Calculated properties

According to DFT (r2SCAN), Ni₅Cu₂Al intermetallic (space group I4/mmm, tetragonal) has a C11 of 263 GPa, a C12 of 154 GPa, a C13 of 171 GPa, a C33 of 239 GPa, a C44 of 132 GPa and a C66 of 116 GPa. At the DFT (r2SCAN) level, U2Ga3Al (space group P63/mmc) shows a density of states at the Fermi level with spin-orbit coupling of 0.42 per eV per atom. According to DFT (r2SCAN), Fe₃GeC (space group C2/c, monoclinic) has an enthalpy of formation of 0.1 eV/atom. According to DFT (LDA), CaRhAl₄Si₂ (calcium rhodium aluminum silicide) (space group P4/mmm, tetragonal) (same cell size and shape as SrRhAl₄Si₂) has a D(E) averaged from about 0.2 eV below to about 0.2 eV above EF of 0.228 states/eV per atom. At the hybrid DFT (HSE06) level, Li₂TeS₃ (space group P2₁/c, monoclinic) (remark: doubtful: the result may owe much to the strain of another method's geometry) shows a calculated band gap of 1.4 eV. Experiment gives Li2TeS3 (P21/c) a band gap of 1.95 eV (powder, diffuse reflectance). At the r²SCAN+rVV10 with HSE06 band edges level, a H interstitial defect in Zn₅Te₄S (space group Imm2, orthorhombic) shows a (+1/−1) level relative to the valence band maximum of 0.95 eV and a (+1/−1) level's depth below the conduction band minimum of 1.02 eV. At the DFT (PBEsol) level, the (110) facet of MnNi₂Al₃ intermetallic (space group P4/mmm, tetragonal) (7.9-Å-thick slab) shows an electron work function of 4.8 eV. At the r²SCAN with spin–orbit coupling level, holes in SrAu2F12 (space group P-4m2) shows a (S²σ/τ)_max at T = 300 K of 9.2 ×10¹⁰ W/(m K² s), a (S²σ/τ)_max at T = 600 K of 14 ×10¹⁰ W/(m K² s) and a (S²σ/τ)_max at T = 900 K of 14 ×10¹⁰ W/(m K² s). At the r²SCAN+U+rVV10 level, (NH₄)₂CrF₅·6H₂O (space group P-3c1, trigonal) shows a V/N of 8 Å³/atom. At the hybrid DFT (HSE06) level, K2LiGaAs2 (space group Cmce) shows a calculated smallest direct band-gap energy Eg,dir of 1.58 eV and a bandgap calculated with spin–orbit coupling (SOC) of 1.50 eV. According to DFT (r2SCAN), the (110) facet of CoCu₂Al₂ intermetallic (space group I4mm, tetragonal) (8.4-Å-thick slab) has a magnetic moment per atom of 0.3 μB/atom. At the DFT (r2SCAN) level, BaRh₂P₂ (barium rhodium phosphide) (space group I4/mmm, tetragonal) shows a thermal pressure slope ∂Pth/∂T along a at 300 K of 4.5 MPa/K, a ∂Pb/∂T at constant strain at 300 K of 4.5 MPa/K and a ∂Pc/∂T at constant strain at 300 K of 2.3 MPa/K. According to r²SCAN+rVV10 with HSE06 band edges, diamond-type C(110) covered by Au(001) has an Ec − EF at the interface of 3.82 eV. At the DFT (r2SCAN) level, the (101) facet of magnesium hydroxyfluoride (Mg(OH)F) (space group Pnma, orthorhombic) (H termination above F) shows an outward displacement of the outermost H atoms relative to the slab centre of -0.12 Å. At the hybrid DFT (HSE06) level, Sc on Hf's site next to Sr on Hf's site in HfZrO4 (space group Pc) (an ordered alloy) (remark: the host may rearrange around Sc_Hf–Sr_Hf(+1)) shows a (+1/0) level relative to the valence band maximum of 0.66 eV and a (+1/0) level's depth below the conduction band minimum of 4.92 eV. At the DFT (r2SCAN) level, Mg₃InN (magnesium indium nitride) (space group Pm-3m, cubic) shows a crystal density of 4.04 g/cm³, a formation energy ΔEcp relative to the most competing phases of 99 meV atom⁻¹, an E_coh of 2.89 eV/atom and an electronic density of states at the Fermi level N(EF) of 0.26 per eV per atom.